{"formula": "CrSbS2", "sg": "Pc", "xc": "r2SCAN+rVV10", "Cr-3d N(E_F) per eV per Cr atom": 0.065, "Sb-5s N(E_F) per eV per Sb atom": 0.050, "Sb-5p N(E_F) per eV per Sb atom": 0.43, "S-3p N(E_F) per eV per S atom": 0.029}
{"formula": "BaMn(PO4)2", "sg": "C2/m", "case": "at 600 K", "xc": "r2SCAN+U", "median group velocity of heat-carrying phonons along the direction of highest thermal conductivity [km/s]": 2.1, "κ-weighted median phonon lifetime for transport along the most conductive direction [ps]": 0.49}
{"formula": "C10H3Br2Cl2IN2", "sg": "P1", "xc": "r2SCAN+rVV10 shifted to the HSE06 gap", "lowest photon energy with direct absorption coefficient α_dir ≥ 1 μm⁻¹ [eV]": 4.10, "computed absorption onset relative to the band gap [eV]": 0.03, "lowest photon energy with direct absorption coefficient α_dir ≥ 10 μm⁻¹ [eV]": 4.34, "589 nm absorption coefficient due to k-conserving transitions [per μm]": 0.00, "photovoltaic efficiency limit of a 0.5 μm film from direct optical transitions [%]": 0.0}
{"formula": "film of Pt2Ge3 (100) on Cu (111), coincidence cell 3", "xc": "r2SCAN+rVV10", "shortest film–substrate distance [Å]": 2.40, "ΔΦ (Pt2Ge3 relative to Cu) [eV]": -0.259}
{"formula": "InAsSe3", "sg": "C2/m", "case": "Ni substituting for As (Ni_As)", "xc": "r2SCAN+rVV10 with HSE06 band edges", "remark": "further charges may be stable", "zero-phonon line energy E_ZPL for capture of an electron by the defect with charge 0 [eV]": 0.66, "reorganisation energy λ for electron capture by a centre of charge 0 [eV]": 0.34, "average vibrational quantum for electron capture by a centre of charge 0 [meV]": 18, "lower-bound Huang-Rhys factor for capture of an electron by the defect with charge 0": 19.0, "classical barrier height E_b for radiationless electron capture at defect charge 0 [eV]": 0.07}
{"formula": "TaWTi2C4", "sg": "P3m1", "xc": "PBEsol", "remark": "doubtful: the cell is unstable against strain in DFT", "elastic modulus C11 [GPa]": 493.7, "elastic modulus C12 [GPa]": 169.1, "elastic modulus C13 [GPa]": 138.6, "elastic modulus C33 [GPa]": 708.9, "elastic modulus C44 [GPa]": -67.43}
{"formula": "SrGa2(P2O7)2", "sg": "P-1", "case": "300 K", "xc": "r2SCAN", "phonon frequency at which cumulative κ_lat reaches 50% of the total [1/cm]": 76, "phonon frequency at which cumulative κ_lat reaches 90% of the total [1/cm]": 230}
{"formula": "SrAl2S4", "sg": "I422", "case": "under biaxial strain of -1.6% in the (110) plane", "xc": "HSE06", "lowest q = 0 optical phonon frequency ν_opt (minus sign if imaginary) [1/cm]": 61.48}
{"formula": "NiGa2SnO6", "sg": "R3", "xc": "HSE06", "computed smallest valence-to-conduction band separation at the same k-point [eV]": 3.52, "computed E_g (with SOC) [eV]": 3.51}
{"formula": "HgGa4As4Se", "sg": "R3m", "case": "N on Se's site", "xc": "HSE06", "acceptor ionization energy (0/−1) [eV]": 0.02, "E_CBM - E(0/−1) [eV]": 0.96}
{"formula": "C20H36N4O10", "sg": "P-1", "xc": "r2SCAN+rVV10", "incompressibility [GPa]": 20}
{"formula": "NiCo2O4", "sg": "Imma", "xc": "r2SCAN+U", "computed smallest valence-to-conduction band separation at the same k-point [eV]": 2.31}
{"formula": "SnGe11", "sg": "Pm", "case": "neutral Ge vacancy (V_Ge) (site 4 of 11), supercell size: 24 atoms, chemical potential limit: Sn-rich", "xc": "SCAN", "remark": "doubtful: it includes the strain energy of another functional's geometry", "formation energy E_f [eV]": 1.69}
{"formula": "Sr7Ga16PoTe16Se16", "sg": "P2", "xc": "HSEsol", "computed E_g [eV]": 1.85}
{"formula": "film of VP (10-10) on RbF (100)", "xc": "r2SCAN+rVV10 with HSE06 band edges", "remark": "this method failed a lab check: a barrier's change between two metals on one substrate", "barrier height Φ_Bn [eV]": 4.98, "barrier height Φ_Bp [eV]": 2.76}
{"formula": "B2 CoGa", "sg": "Pm-3m", "case": "-0.75% biaxial strain in the (111) plane", "xc": "AM05", "DOS near E_F (about ±0.2 eV) [states/eV per atom]": 0.688, "average electron speed at the Fermi level [10⁵ m/s]": 2.702, "ΔE vs. the undeformed cell [meV per atom]": 1.648, "half-trace of the in-plane stress tensor (compression negative) [GPa]": -3.147}
{"formula": "CeAg2ZnF8", "sg": "P-1", "xc": "r2SCAN", "3d orbital population per Zn atom (occupied states)": 9.9, "occupied Zn 3d band center relative to the valence band maximum [eV]": -4.84, "2p orbital population per F atom (occupied states)": 5.6, "occupied F 2p band center relative to the valence band maximum [eV]": -3.98}
{"formula": "K2Tl2MnO6", "sg": "C2/m", "xc": "r2SCAN", "mean Bader atomic volume of potassium [Å^3]": 19.1, "mean Bader atomic volume of thallium [Å^3]": 16.4, "mean Bader atomic volume of manganese [Å^3]": 6.9, "mean Bader atomic volume of oxygen [Å^3]": 14.5}
{"formula": "Ca2MgMn2(CN2)5", "sg": "C2/m", "xc": "r2SCANh", "atomic volume [Å3/atom]": 12.4}
{"formula": "V3W4Mo", "sg": "P4/mmm", "xc": "r2SCAN", "atomic volume [Å3/atom]": 14.8}
{"formula": "body-centered tetragonal In", "xc": "r2SCAN+D3(BJ)", "computed E_g [eV]": 0.00, "measured": "band gap 0 eV (a metal, no gap)"}
{"formula": "KInSb3P", "sg": "Pnma", "xc": "r2SCAN", "remark": "with spin-orbit coupling", "energy above the convex hull of competing phases [meV per atom]": 61}
{"formula": "NiSeO4·H2O", "sg": "C2/c", "xc": "r2SCAN+U and HSE06", "high-frequency relative permittivity": 2.96, "ε_ionic": 2.95, "refractive index n": 1.72, "linear birefringence": 0.102, "electronic zero-frequency reflectivity R(0)": 0.070, "α_e [Å³ per formula unit]": 8.79}
{"formula": "Gd2Si2O7", "sg": "P4_12_12", "xc": "r2SCAN", "hull distance [meV per atom]": 12, "cohesion energy [eV atom⁻¹]": 6.82, "density [g/cm3]": 5.79, "measured": "Gd2Si2O7 (phase not stated): density 5.34 g/cm³"}